{"formula": "HfZr3Co2", "sg": "Fmm2, No. 42", "xc": "r²SCAN", "theoretical band gap [eV]": 0.00}
{"formula": "NbW3SSe7", "sg": "P3m1, No. 156", "xc": "GFN1-xTB (tight binding)", "theoretical band gap [eV]": 0.00}
{"formula": "MgAs2", "sg": "I4_122, No. 98", "case": "with the lattice vectors of CdAs2", "xc": "HSE", "theoretical band gap [eV]": 1.42}
{"formula": "Nb2WS4Se2", "sg": "Cm, No. 8", "case": "two-dimensional crystal, 2-layer-thick film", "xc": "r2SCAN+D3(BJ)", "theoretical band gap [eV]": 0.00}
{"formula": "NaAlO2", "sg": "Pna21", "xc": "HSE", "theoretical band gap [eV]": 5.75}
{"formula": "Pb3(B3O7)(NO3)", "sg": "Pnma, No. 62", "case": "r²SCAN-relaxed geometry", "xc": "HSE", "theoretical band gap [eV]": 4.49}
{"formula": "C18H20N8O2Pd", "sg": "P-1, No. 2", "xc": "HSE", "theoretical band gap [eV]": 3.84}
{"formula": "Al3O3(PO4)", "sg": "R3m", "xc": "DD-r2SCANH", "theoretical band gap [eV]": 9.69}
{"formula": "Sr2PdSn2O8", "sg": "C2/m", "xc": "GW (G0W0 from r2SCAN)", "theoretical band gap [eV]": 4.19}
{"formula": "V4GaPN2", "sg": "P-6m2, No. 187", "xc": "r²SCAN", "theoretical band gap [eV]": 0.00}
{"formula": "AlAs", "sg": "P4_2/mnm, No. 136", "case": "under uniaxial strain of -1.2% in the [110] direction", "measured": "unstrained AlAs (F-43m): band gap = 2.23 eV (4 K)", "xc": "GGA-PBEsol", "theoretical band gap [eV]": 1.23}
{"formula": "Ga2SiO5", "sg": "Pnnm, No. 58", "xc": "HSE", "theoretical band gap [eV]": 5.40}
{"formula": "FrInO2", "sg": "I-42d", "xc": "MS-PBEl", "theoretical band gap [eV]": 2.07}
{"formula": "NaInO2", "sg": "R-3m, No. 166", "measured": "band gap = 3.9 eV (rhombohedral delafossite, powder, diffuse reflectance spectroscopy)", "xc": "HSE", "theoretical band gap [eV]": 3.59}
{"formula": "Hf2Nb2WC5", "sg": "R3m, No. 160", "case": "R3m ordered phase, 20% dissimilar pairs", "xc": "OFR2", "theoretical band gap [eV]": 0.00}
{"formula": "KLiTa2O6", "sg": "R3, No. 146", "xc": "DFT-LDA", "theoretical band gap [eV]": 2.82}